Zr-In compound ZrIn2 (space group I4_1/amd); r2SCAN; calculated energy gap 0.00 eV
CdZnSe2 (space group P3m1); rSCAN; atomic volume 25.6 Å³ per atom
lanthanum nickel germanide (La3Ni2Ge3) (space group R-3m); r2SCAN; atomic volume 23.5 Å³ per atom
barium copper gallium hydride (BaCuGaH6) (space group P3m1); r2SCAN; calculated energy gap 0.75 eV
Na2MgSiS4 (space group C2); HSE06; calculated energy gap 4.51 eV
HfZrN2Se (space group P-3m1), temperature: 300; Boltzmann equation in r2SCAN; orientation-averaged phonon thermal conductivity at 300 K from r²SCAN Boltzmann transport calculations 14.06 W/(m K); lattice thermal conductivity along the least conductive direction at 300 K (r2SCAN) 5.69 W/(m K); maximum-to-minimum directional phonon thermal conductivity ratio at 300 K from the r²SCAN functional 3.2; average frequency-normalised phonon broadening at 300 K at the r2SCAN level 0.7 %; wave-like tunneling fraction of the lattice thermal conductivity at 300 K from the Boltzmann transport equation with r2SCAN 1 %
sodium gallium hydride (NaGa2H7) (space group C2/c); r2SCAN; net spin moment 0.00 μB/atom
RbGeCl3 (space group R3m); HSE06; calculated minimum direct energy gap 2.04 eV; vs measured: RbGeCl3 (P21/m): optical gap = 3.9 eV (powder, UV-visible absorption edge)